First-principles data

r2SCAN gives Zr₄Zn₂In in No. 9 a maximum ρλ over the transport axes of 79.7 ×10⁻¹⁶ Ω m².
r2SCAN gives a Co-on-Pd substitution (next to 2 Al, 7 Pd and 4 Sc) in Sc₂Pd₅Al in No. 55 (substitution level 1/20) a substitution energy E_sub of 1.27 eV.
PBEsol gives CoNiSi in Pnma (at 15 GPa) a cell volume per atom of 9.9 A^3/atom.
r2SCAN+rVV10 gives Cs₂TlInCl₆ in No. 225 an energy above the hull (EAH) of 18 meV per atom, an E_coh per atom of 3.27 eV/atom, a mass density of 4.00 g/cm^3 and a ΔEf with SOC of -1.805 eV/atom.
Measurements on NaAlSiO4 (P32) find a volume of 13.44 Å³/atom (300 K, diffraction). HSE06 gives NaAlSiO4 in C2 a cell volume per atom of 13.5 A^3/atom.
r2SCAN+rVV10 with HSE06 band edges gives a N-on-Ge substitution in Ga₂GeTe in No. 122 (at the allowed chemical potentials that minimize its formation energy) a formation energy (charge +1, Fermi level at VBM) of 1.76 eV and a formation energy (charge -1, Fermi level at VBM) of 3.24 eV.
r2SCAN+rVV10 predicts that the (100) MgBe₂Te₃ surface in No. 36 has a surface energy σ of 0.43 J m-2.
r2SCAN gives La₅B₃O₁₃ in No. 176 a zz component of the B electric-field-gradient tensor in its principal axis system of 0.04 ×10²¹ V/m², an EFG asymmetry (B) of 0.04, a size of the B NMR quadrupolar coupling CQ of 0.041 MHz and a highest nuclear quadrupole resonance frequency of boron of 0.021 MHz.
In experiments on BiCuOSe (P4/nmm), the band gap is 0.8 eV (ZrSiCuAs type, indirect). HSE06 gives bismuth copper oxyselenide in No. 129 a calculated smallest direct band-gap energy Eg,dir of 1.24 eV, a calculated SOC-corrected band gap of 0.72 eV and a calculated minimum vertical band gap in the presence of SOC of 0.72 eV.
r2SCAN gives SrAg₄P₂ in No. 166 an ε″ (interband, 0.5 eV) of 7.7, an ε″ (interband, 0.75 eV) of 4.3, an ε″ (interband, 1 eV) of 3.7, an ε″ (interband, 1.25 eV) of 4.2, an ε″ (interband, 1.5 eV) of 6.2 and an ε″ (interband, 2 eV) of 20.
r2SCAN with HSE06's shift gives melt-quenched amorphous In₀.₈₂Zn₀.₁₂W₀.₀₆Ox (remark: a learned potential made the glass) a calculated Tauc gap of 2.46 eV and a n(633 nm) of 2.134.
r2SCAN predicts that NaCa₃OsO₆ in No. 167 has an electron mass m* in the basal (ab) plane of 6.5 m0 and an electron mass parallel to the c-axis of 6.8 m0.
HSE06 gives NiH₆C₄O₆ in No. 14 a calculated electronic band gap of 5.76 eV.
r2SCAN predicts that CrNiAs in No. 189 has a L* of 74, a color coordinate a* of 1, a colour coordinate b* of 6 and a metric chroma C*ab of 6.
PBEsol+SOC predicts that the (110) surface of EuCrO4 in I41/amd (5.2 Å film) has a surface energy σ of 0.57 J m-2.
BEEF-vdW predicts that the (110) Ba₂Mg₃Pt₂ surface in No. 12 (film thickness 12.0 Å) has an average DOS within approximately ±0.2 eV of the Fermi level of 0.501 states/eV per atom.